NbCr2Si in Ama2 by PET-OMat-S (machine-learned potential) → bulk modulus 206 GPa
Sr2Au4InGe3 in P-4m2, no. 115 by DFT-r2SCAN → bulk modulus 77 GPa
Rh4InAs3 in Imm2 by DFT-r2SCAN → bulk modulus 171 GPa
Sr2HfZrAs4 in P2/m, no. 10 by DFT-r2SCAN → bulk modulus 74 GPa
ZnHf4InC2 in P-6m2 by SevenNet-0 (machine-learned potential) → bulk modulus 122 GPa
SnGeTe2 in P4/mmm by DFT (LDA) → bulk modulus 53 GPa
TiRh7 in Fm-3m by DFT-r2SCAN → bulk modulus 268 GPa
ScHf3Rh12 in P4/mmm, no. 123 by DFT-r2SCAN → bulk modulus 230 GPa
Co7Pd3 in P-6m2, no. 187 by DFT-PBEsol → bulk modulus 224 GPa
Y6PtSe2S3 in C2/m, no. 12 by DFT-r2SCAN → bulk modulus 83 GPa
MoPd8 in I4/mmm, no. 139 by PET-OMat-S (machine-learned potential) → bulk modulus 181 GPa
TiPtSi in P-62m, no. 189 by PET-MAD-S 1.6 (machine-learned potential) → bulk modulus 184 GPa
Mg5MnSb4 in P3m1, no. 156 by r2SCAN+rVV10 → bulk modulus 48 GPa
CrVSe4 in P2/m, no. 10 by r2SCAN+rVV10 → bulk modulus 36 GPa
La3In2Al4 in C2/m, no. 12 by DFT-r2SCAN → bulk modulus 61 GPa
MoO3 in P63/m by DFT-r2SCAN → bulk modulus 41 GPa
Sr2RhPtN in P4/mmm, no. 123 by PET-OMAD-S (machine-learned potential) → bulk modulus 79 GPa
alpha-Ca by BLYP → bulk modulus 15 GPa; vs experiment: bulk modulus = 18.263 GPa (298 K, isothermal)
YbOs2Al10 in Cmcm, no. 63 by DFT-r2SCAN → bulk modulus 126 GPa
strontianite (SrCO3) in Pnma by DFT-HSE06 → bulk modulus 61 GPa; vs experiment: bulk modulus = 64 GPa (Brillouin scattering)
C11H11CuNO7 in P-1 by r2SCAN+rVV10 → bulk modulus 22 GPa
Ta5Sb4 in I4/m, no. 87 by r2SCAN+rVV10 → bulk modulus 118 GPa
La2MnSb4 in P-4m2 by DFT-r2SCAN → bulk modulus 56 GPa
Cu2MgMn3O8 in P4332, no. 212 by r2SCAN+rVV10 → bulk modulus 179 GPa